DFT results

formula & symmetry & case & expt. & method & remark & result \\
\hline
hcp Co & P63/mmc & Hf substituting for Co, 1 in 36 & - & r²SCAN+rVV10 & - & near-Fermi-level density of states (DOS, window half-width ≈ 0.4 eV) 0.846 states/eV per atom; spin polarization P close to the Fermi level -66.57 %; max. atomic spin moment m$_s$ 1.899 μB \\
C5H5CoN5O3 & P-1 & - & - & r²SCAN+rVV10 & - & average spin moment per Co atom including induced moments 3 μB \\
TaNi$_2$Si$_2$ & I4/mmm, no. 139 & external pressure of 10 GPa & - & r2SCAN & - & volume 12.1 A^3/atom \\
IrAsS & Pca2$_1$, no. 29 & - & IrAsS (pyrite type, Pa-3): density 10.23 g/cm³ (298 K, X-ray density) & r2SCAN & - & E_above_hull 0.0 meV/atom; cohesive energy (E$_{coh}$) 5.02 eV per atom; volumetric mass density 10.13 g cm⁻³; formation energy with SOC -0.694 eV per atom \\
Hf$_3$SnSe$_8$ & P$\bar{3}$m1, no. 164 & - & - & r²SCAN+D3(BJ) & - & volume 25.7 A^3/atom \\
(NH$_4$)$_6$Sb$_4$(SO$_4$)$_3$F$_{12}$ & P3, no. 143 & - & - & PBE0 & it relaxed far from the starting structure & E$_f$ -1.28 eV per atom \\
Sc$_3$Al$_5$O$_{12}$ & Ia$\bar{3}$d, no. 230 & - & - & r²SCAN0 & - & calculated band gap 7.02 eV \\
PtGaAlO$_5$ & Pnnm, no. 58 & - & - & r2SCAN & - & volumetric mass density 6.26 g cm⁻³; energy relative to the most stable decomposition products 88 meV/atom; cohesive energy (E$_{coh}$) 5.12 eV per atom \\
HfGa$_2$Al & I$\bar{4}$m2, no. 119 & - & - & r2SCAN & - & volume 16.8 A^3/atom \\
SnP$_2$Se$_3$S$_3$ & R3, no. 146 & - & - & perturbation theory (r²SCAN) & - & ε$_{inf}$ specified in the AMSET settings 7.4 \\
LaPd$_4$As$_3$ & P4/mmm, no. 123 & - & - & r2SCAN & - & g(E$_F$) 0.47 per eV per atom \\
TiNb$_2$Mo$_5$ & I4/mmm, no. 139 & - & - & r2SCAN & - & E$_f$ -0.10 eV per atom \\
BaBr$_2$F$_8$ & I$\bar{4}$, no. 82 & - & - & r2SCAN & - & C$_{16}$ -6.5 GPa \\
YRh & P6$_3$/mmc, no. 194 & - & YRh (Pm-3m): volume 19.77 Å³/atom (diffraction) & optB88-vdW & - & volume 22.2 A^3/atom \\
C9Si7 & P3m1 & - & - & LAK & - & calculated band gap 0.00 eV \\
RbCuThTe3 & Cmcm & - & - & r²SCAN+rVV10 & - & E$_f$ -1.16 eV per atom \\
ordered Hg$_{0.8}$Zn$_{0.2}$Se$_{0.8}$Te$_{0.2}$ & Imm2, no. 44 & (001) in-plane biaxial strain of -1% & - & SevenNet-l3i5 (machine-learned potential) & - & E$_{strain}$ 0.727 meV/atom; average of the two in-plane principal stresses (tension taken as positive) -0.382 GPa \\
C$_6$H$_{16}$Cl$_6$N$_4$O$_4$Re & P$\bar{1}$, no. 2 & - & - & r²SCAN+rVV10 & - & magnitude of the spin contribution to the rhenium magnetic moment in the presence of SOC 1.78 μB; total spin magnetization with SOC 2.94 μB per formula unit \\
ScAl$_3$(100) deposited on cubic C(100) & - & - & - & r²SCAN+rVV10 & - & shortest interatomic distance across the interface 2.00 Å \\
Ba$_2$ZnSb$_2$ & Ibam, no. 72 & 300 K & - & r²SCAN+rVV10 & - & frequency at which the normalised accumulated lattice thermal conductivity for 100 nm crystallites reaches 50% 42 cm-1; frequency at which the normalised accumulated lattice thermal conductivity for 100 nm crystallites reaches 90% 87 cm-1 \\
Zr2Se3 & Cc & - & - & r2SCAN & - & bulk resistivity times mean free path along the axis where the product is largest 132 ×10⁻¹⁶ Ω m² \\
Y3CuSiS7 & P63 & holes & - & HSE06 + SOC & - & (S²σ/τ)_max at T = 300 K 6.8 ×10¹⁰ W/(m K² s); (S²σ/τ)_max at T = 600 K 12 ×10¹⁰ W/(m K² s); (S²σ/τ)_max at T = 900 K 13 ×10¹⁰ W/(m K² s) \\
Ba$_2$ScHfS$_6$ & Fm$\bar{3}$m, no. 225 & - & - & r²SCAN+rVV10 & - & first-neighbor distance r(Hf–S) 2.48 Å; first-neighbor distance r(Sc–S) 2.50 Å; first-neighbor distance r(Ba–S) 3.52 Å \\
MgAu$_3$Zn$_2$ & P4/mmm, no. 123 & - & - & r2SCAN & - & modulus of rigidity (G) 28.9 GPa; Young's modulus 80.0 GPa; Poisson's ratio (μ) 0.39; volumetric mass density 12.7 g cm⁻³; bulk modulus B 117 GPa; Ranganathan–Ostoja-Starzewski anisotropy index 4.1 \\
SnReS$_4$ & C2/m, no. 12 & external pressure of 4 GPa & - & r²SCAN+rVV10 & doubtful & max. atomic spin moment m$_s$ 0.538 μB \\
ordered CuAlTe$_{1.5}$Se$_{0.5}$ & C2, no. 5 & Mg on the Al site (MgAl), at the defect's most favorable μ limit & - & r²SCAN+rVV10 with HSE06 band edges & - & energy of defect formation with the Fermi level at the gap centre 0.23 eV \\
Sr$_2$SiO$_4$ & I4/mmm, no. 139 & - & - & BEEF-vdW & - & Θ$_D$ (elastic) 552.1 K \\
La$_4$COS$_2$ & P2/m, no. 10 & - & - & r2SCAN & - & color coordinate L* 50; CIELAB a* (+ red, − green) 8; CIELAB yellow-blue coordinate b* 1; chroma C* 8 \\
CaCuCrS$_3$ & P2$_1$/m, no. 11 & - & - & r2SCAN & - & modulus of rigidity (G) 38.6 GPa; Young's modulus 98.0 GPa; Poisson's ratio (μ) 0.27; volumetric mass density 3.89 g cm⁻³; bulk modulus B 68.5 GPa; Ranganathan–Ostoja-Starzewski anisotropy index 0.99 \\
Rb$_3$Cd$_2$CrCl$_9$ & C2/m, no. 12 & - & - & HSE06 & - & calculated band gap 2.09 eV \\
HfNbS & Pnma, no. 62 & - & - & r2SCAN & - & first-step mass gain due to Al uptake 4.4 % \\
K$_2$Ce$_2$PuSe$_6$ & C2/m, no. 12 & - & - & r²SCAN+rVV10 & - & DOS at the Fermi level (SOC included) 1.28 per eV per atom \\